Q: What does r2SCAN+rVV10 give for Nb$_2$O$_3$Br$_3$ in C2, no. 5?
A: The magnetization M is 0.0 Bohr magnetons per atom.

Measurements on NaCl (Fm-3m) find a volume of 22.43 Å³/atom (diffraction).
Q: What does optB88-vdW give for table salt?
A: The atomic volume is 22 Å³/atom.

Task: estimate the rev-vdW-DF2 result for BiLuTe in P4/nmm, no. 129.
Answer: ρ$_{calc}$ 9.90 g/cm³, energy above the lowest-energy combination of other phases 34 meV atom⁻¹ and D(E$_F$) 0.20 per eV per atom

Task: estimate the PBEsol+SOC result for Ag$_3$Pt in Pmmm, no. 47 (remark: doubtful: it includes the strain energy of another functional's geometry).
Answer: formation energy per atom 0.0 eV/atom

Q: What does r2SCAN+rVV10 give for GdNaTe$_2$ in R-3m, no. 166?
A: The formation energy per atom is -1.5 eV/atom.

Q: What does r2SCAN+rVV10 give for Sn$_2$AcBr$_7$ in Pm, no. 6?
A: The ρ$_{calc}$ is 5.38 g/cm³, the energy above the lowest-energy combination of other phases is 27 meV atom⁻¹ and the crystal binding energy relative to isolated atoms is 3.54 eV/atom.

Q: What does r2SCAN give for Si$_2$O$_9$P$_2$ in I4/m, no. 87?
A: The static dielectric constant κ is 5.

Measurements on unstrained Ca (Fm-3m) find a band gap of 0 eV (a metal, no gap).
Task: estimate the PBEsol result for fcc calcium metal in Fm-3m, no. 225 ((001) in-plane biaxial strain of -1.5%).
Answer: computed bandgap 0.0 eV

Task: estimate the r2SCAN result for rhombohedral CsTa(PO4)2 in R-3, no. 148 (temperature: 300).
Answer: lattice contribution to the thermal conductivity at 300 K, maximized over direction (Boltzmann equation, r2SCAN functional) 1.88 W/(m K), isotopically pure average lattice thermal conductivity at 300 K (r2SCAN, BTE) 1.49 W/(m K), four-phonon contribution to the total scattering rate of heat-carrying phonons at 300 K (BTE, r2SCAN) 27 % and thermal-conductivity-weighted median phonon mean free path at 300 K from r2SCAN BTE calculations 5.4 nm

Q: What does r2SCAN+rVV10 give for a freestanding sheet of ordered MoS$_{0.25}$Se$_{1.75}$ in Cm, no. 8 (2L)?
A: The m$_e$* is 0.55 m₀.

As measured, PtZrGe (Pnma) at ambient pressure has a volume of 16.91 Å³/atom (295 K, diffraction).
Task: estimate the PET-OMAD-S (machine-learned potential) result for PtZrGe in F-43m, no. 216 (at a pressure of 6 GPa).
Answer: atomic volume 19 Å³/atom

Q: What does r2SCAN+rVV10 give for V$_2$RbOTe$_2$ in P4/mmm, no. 123?
A: The magnetization M is 0.0 Bohr magnetons per atom.

Q: What does PBEsol give for ordered Ta$_{0.4}$Nb$_{0.6}$ in R-3m, no. 166?
A: The min. optical phonon freq. at Γ (imag. as negative) is 113.4 1/cm, the basal-plane ρ$_e$-ph at 300 K is 19.05 μΩ-cm, the phonon-limited resistivity along the c axis at 300 K is 19.96 μΩ-cm, the total EPC strength λ is 0.954 and the 300 K electron mean free path is 3.124 nm.

Q: What does PBE give for tetragonal palladium difluoride?
A: The electronic density of states near the Fermi level (within about 0.2 eV) is 0.811 states/eV per atom.

Task: estimate the r2SCAN result for Y$_2$YbLa$_2$ in R-3m, no. 166.
Answer: formation energy per atom 0.0 eV/atom

When unstrained MgB2 (AlB2 type, P6/mmm) is measured, the resistivity is 10 μΩ cm (300 K, clean sample). When unstrained MgB2 (P6/mmm) is measured, the resistivity is 9.6 μΩ cm (polycrystal, 300 K) and the electron–phonon coupling constant is 0.89 (polycrystal, 87.7% dense, by McMillan's formula, McMillan formula with Tc = 39 K).
Q: What does r2SCAN give for AlB2-type magnesium diboride in P6/mmm, no. 191 (-0.8% [0001] uniaxial strain)?
A: The basal-plane ρ$_e$-ph at 300 K is 6.470 μΩ-cm, the phonon-limited resistivity along the c axis at 300 K is 5.748 μΩ-cm, the total EPC strength λ is 0.677 and the 300 K electron mean free path is 19.11 nm.

Task: estimate the r2SCAN result for SrGeS2 in P21.
Answer: magnetization M 0.0 Bohr magnetons per atom

Task: estimate the PBE result for AlB2-type molybdenum diboride (at a pressure of 20 GPa).
Answer: min. optical phonon freq. at Γ (imag. as negative) 327.0 1/cm

In experiments on SnNi4Lu (F-43m), the volume is 14.18 Å³/atom (diffraction).
Q: What does PBE give for SnNi$_4$Lu in F-43m, no. 216?
A: The atomic volume is 14 Å³/atom.

Q: What does PBEsol give for Ru$_2$SrSb$_2$ in I4/mmm, no. 139?
A: The ρ$_{calc}$ is 8.02 g/cm³ and the D(E$_F$) is 0.34 per eV per atom.

Q: What does RPBE adsorption energies and vibrations in a desorption rate by detailed balance give for Pt/Re/Ru(0001) at 200 °C?
A: The desorption temperature is 265 K.

Task: estimate the PBEsol+DMFT at 600 K with a fixed double counting, paramagnetic result for ordered MnGa$_{0.6}$Al$_{0.4}$ in P4/mmm, no. 123 (double counting: fixed, kelvin: 600).
Answer: DMFT gap in the paramagnetic phase 0.0 eV, largest long-lived local moment along one axis in paramagnetic DMFT 2.9 Bohr magnetons and largest single-axis instantaneous local moment from dynamical mean-field theory 3.21 Bohr magnetons

Q: What does PBEsol give for Al$_2$NiCo in Imm2, no. 44?
A: The computed bandgap is 0.0 eV.

In the lab, DyOCl (P4/nmm) shows a formation enthalpy of -978 kJ/mol, or -3.38 eV/atom (298 K).
Task: estimate the PBE result for PbFCl-type dysprosium oxide chloride.
Answer: formation energy per atom -3.1 eV/atom